When rocksalt barium telluride (Fm-3m) is calculated with vdW-DF-cx, the mean atomic volume is 42.1 Å^3/atom. When it is measured, the volume is 42.62 Å³/atom (diffraction).